DFT results

| Formula | Space group | System | expt. | Theory | Remark | Result |
|---|---|---|---|---|---|---|
| Cd<sub>4</sub>Al<sub>6</sub>O<sub>12</sub>Te | I-43m | - | - | DFT-r2SCAN | - | bulk/shear modulus ratio 3.17; v<sub>l</sub> 5.96 km s⁻¹; transverse wave speed c<sub>T</sub> 2.81 km s⁻¹; average sound velocity 3.16 km s⁻¹; θ<sub>D</sub> 376 K; κ<sub>L</sub>,min 1.0 W m⁻¹ K⁻¹ |
| TaS<sub>2</sub> (0001) on top of PrMg<sub>2</sub> (111) | - | - | - | r2SCAN+rVV10 | - | interface separation energy 2.38 J m-2; shortest interatomic distance across the interface 2.46 Å; work function difference (TaS<sub>2</sub> minus PrMg<sub>2</sub>) 2.94 eV |
| Nb2C | P-3m1 | dilute Sc solute | - | DFT-r2SCAN | - | dissolution energy of scandium 0.09 eV; dissolution energy of scandium at saturation 0.43 eV; volume change per Sc solute atom 2.5 Å³ |
| tetragonal double perovskite strontium zinc tungstate | - | conduction electrons | - | r2SCAN with spin–orbit coupling | - | maximum PF/τ at room temperature 17 ×10¹⁰ W/(m K² s); maximum PF/τ at 600 K 27 ×10¹⁰ W/(m K² s); maximum PF/τ at 900 K 27 ×10¹⁰ W/(m K² s) |
| orthorhombic palladium diselenide | - | at the r2SCAN+rVV10 geometry | - | mBJ | - | calculated direct gap E<sub>g</sub>^dir 0.71 eV |
| C<sub>34</sub>H<sub>28</sub>N<sub>4</sub> | C2/m | - | volume = 10.25 Å³/atom (296 K, diffraction) | r2SCAN+D3(BJ)-ATM | - | volume 9.8 A^3/atom |
| CuAu-ordered InAlAs2 | P-4m2 | - | - | r2SCAN with spin–orbit coupling | - | undoped thermopower at 600 K with ∇T along a -695 μV/K; undoped thermopower at 900 K with ∇T along a -460 μV/K; undoped c-axis Seebeck coefficient at 600 K -585 μV/K; undoped c-axis Seebeck coefficient at 900 K -337 μV/K |
| Li<sub>2</sub>Co<sub>2</sub>(SO<sub>4</sub>)<sub>3</sub> | Pbcn | - | - | r2SCAN+U | - | volume 12.1 A^3/atom |
| Mn3F8 | P21/c | - | - | r2SCAN+U | - | heat of formation -2.81 eV per atom |
| C<sub>14</sub>H<sub>19</sub>NO<sub>3</sub> | Cc | - | - | r2SCAN+rVV10 | - | carbon 2p occupation number per atom 2.8; carbon 2p band centre (filled states only, valence band top at zero) -5.02 eV; hydrogen 1s occupation number per atom 0.7; hydrogen 1s band centre (filled states only, valence band top at zero) -5.43 eV; oxygen 2p occupation number per atom 4.5; oxygen 2p band centre (filled states only, valence band top at zero) -4.26 eV |
| BaYZn<sub>3</sub>GaO<sub>7</sub>(10-10) slab | P6<sub>3</sub>mc | terminated by a half layer of O, with BaYZn beneath, from the bulk band edges | - | DFT-r2SCAN | - | conduction band minimum below the vacuum level 2.65 eV |
| Ba2ErNbO6 | Fm-3m | - | - | DFT-r2SCAN | - | energy separation ΔE to the next valence band 0.00 eV |
| Y<sub>4</sub>GaTe<sub>3</sub>(10-1) slab | P2/c | - | - | DFT-r2SCAN | - | r2SCAN energy change on adsorption of NH<sub>3</sub> without dissociation -1.09 eV |
| NH<sub>4</sub>CN<sub>7</sub> | P2<sub>1</sub> | - | - | r2SCAN+rVV10 | - | hole effective mass along [100] 4.2 m_0; effective mass of holes along c* 32 m_0 |
| Na2Ni2PtO6 | C2/m | - | - | r2SCAN+U | - | energy above the convex hull 8 meV atom⁻¹; ρ<sub>calc</sub> 6.10 g/cm^3; formation energy per atom including spin-orbit coupling -1.238 eV per atom |
| CaZnCl<sub>4</sub> | I4<sub>1</sub>/a | - | - | HSE06+BSE | - | refractive index n at 589 nm with electron-hole interaction 1.961 |
| Sc<sub>2</sub>NiAl<sub>4</sub>Ge<sub>2</sub> | I4/mmm | - | - | DFT-r2SCAN | - | minimum nickel–aluminum bond distance d<sub>min</sub> 2.40 Å; minimum scandium–germanium bond distance d<sub>min</sub> 2.72 Å |
| BaMg<sub>2</sub>Ge<sub>2</sub> | I4/mmm | dilute Ga impurity | - | DFT-r2SCAN | it replaces Ge; with a chemical potential of -0.59 eV for the replaced atom | enthalpy of solution from the pure element -0.25 eV |
| Fe<sub>6</sub>CoAl | R-3m | - | - | DFT-r2SCAN | - | bulk modulus B 174 GPa |
| BaCaCu2As2 | P-3m1 | - | - | DFT-r2SCAN | - | electric field gradient V<sub>zz</sub> at Ba -8.13 ×10²¹ V/m²; barium electric field gradient (EFG) asymmetry parameter 0.00; absolute value of eQV_zz/h at the barium nucleus 46.4 MHz; highest pure quadrupole resonance frequency of barium 23.2 MHz; electric field gradient V<sub>zz</sub> at Ca -0.20 ×10²¹ V/m²; calcium electric field gradient (EFG) asymmetry parameter 0.00 |
| ottemannite tin sesquisulfide | Pnma | - | - | HSE06 with spin–orbit coupling | - | ratio of a-axis electrical conductivity to relaxation time at 600 K without doping 8e-05 ×10¹⁸ per Ω m s; ratio of a-axis electrical conductivity to relaxation time at 900 K without doping 0.0071 ×10¹⁸ per Ω m s; undoped conductivity σ along lattice vector b divided by scattering time τ at 600 K 0.00011 ×10¹⁸ per Ω m s; undoped conductivity σ along lattice vector b divided by scattering time τ at 900 K 0.010 ×10¹⁸ per Ω m s; conductivity-to-relaxation-time ratio (undoped, c direction, 600 K) 7.8e-05 ×10¹⁸ per Ω m s; conductivity-to-relaxation-time ratio (undoped, c direction, 900 K) 0.0064 ×10¹⁸ per Ω m s |
| Y<sub>7</sub>ScO<sub>12</sub> | C2/c | - | - | r2SCAN0 | - | calculated bandgap 6.61 eV |
| BiAuS<sub>2</sub> | Pm | - | - | DFT-HSE06 | - | calculated bandgap 1.39 eV |
| Ag<sub>3</sub>Ga<sub>2</sub> | Pnma | - | - | DFT-r2SCAN | - | mean Bader basin volume V<sub>Bader</sub> of Ag 18.5 Å³; mean Bader basin volume V<sub>Bader</sub> of Ga 16.3 Å³ |